crystal  symmetry  method  remark  net magnetic moment [μB per atom]  observed
cubic Rh2FeAl  Fm-3m, cubic  DFT (r2SCAN)  -  1.13  -
tetragonal Ba3Mn2O5Br  P4/mmm, tetragonal  r2SCAN+rVV10  -  0.00  -
orthorhombic GdHfRu6B4  Pmmm, orthorhombic  DFT (r2SCAN)  -  0.54  -
RbSrBiO3  P63  DFT (r2SCAN)  -  0.00  -
monoclinic LaMoN3  C2/c, monoclinic  DFT (r2SCAN)  -  0.00  -
GaGe2Te  R3m  r2SCAN+D4  -  0.00  -
orthorhombic CsGaSCl2  Immm, orthorhombic  DFT (r2SCAN)  -  0.00  -
half-Heusler TaIrGe  -  DFT (r2SCAN)  -  0.00  -
triclinic V2O(PO4)  P-1, triclinic  r2SCAN+rVV10  -  0.00  VP0.5O2.5 (alloy, C2/c): saturation moment per atom 0.0675 μB (2 K, magnetisation)
tetragonal Cr2ReSi6  I4/mmm, tetragonal  DFT (r2SCAN)  -  0.00  -
tetragonal Nb5Te4  I4/m, tetragonal  DFT (r2SCAN)  -  0.00  -
orthorhombic BaUWO7  Cmcm, orthorhombic  DFT (r2SCAN)  -  0.00  -
Bi4Te2S  R-3m  vdW-DF-cx  -  0.00  -
Sc3ReC4  Immm  DFT (PBE)  -  0.00  -
tetragonal NaReO4  I4_1/amd, tetragonal  hybrid DFT (HSE06)  -  0.00  -
tetragonal Sr2Cu6P5  I4/mmm, tetragonal  DFT (PBE)  -  0.00  -
trigonal Mg3As2  -  hybrid DFT (HSE06)  -  0.00  -
Ca2AsN3  Cmc21  r2SCAN+rVV10  -  0.00  -
orthorhombic KUTaO6  Cmme, orthorhombic  DFT (r2SCAN)  -  0.00  -
triclinic CsV2Se4  P-1, triclinic  DFT (PBE)  -  0.43  -
rhombohedral Ca4FeO5  R-3m, rhombohedral  r2SCAN+U  the magnetic order is undecided  0.40  -
antiperovskite Li3OBr  -  r2SCAN+rVV10  -  0.00  -
beta-WP2  -  DFT (r2SCAN)  -  0.00  -
monoclinic KBPO4F  Cc, monoclinic  DFT (r2SCAN)  -  0.00  -